First-principles data

monoclinic barium zirconium sulfide (Ba₂Zr₃S₈) in C2/m by r2SCAN+rVV10 -> volume 27.4 Å3/atom
CsInO2 in R3m by TM -> volume 17.1 Å3/atom
C54 TiGe₂ in Fddd, -1% biaxial strain in the (001) plane by r2SCAN+SOC -> volume 15.6 Å3/atom [experiment: unstrained TiGe2 (Fddd): volume 15.97 Å³/atom (diffraction)]
orthorhombic C₈H₆AgF₆N₄P in Fdd2 by r2SCAN+rVV10 -> volume 10.8 Å3/atom
tetragonal barium iridium boride (BaIr₂B₂) in I4/mmm by r²SCAN -> volume 17.8 Å3/atom
monoclinic rubidium uranium telluride (Rb₂UTe₃) in C2/m by r2SCAN+rVV10 -> volume 40.3 Å3/atom
monoclinic Rh₄As₄Se₃S in Cm by r²SCAN -> volume 17.9 Å3/atom
orthorhombic PdNiNa₂Cs₂Se₄ in Pmm2 by r2SCAN+rVV10 -> volume 27.9 Å3/atom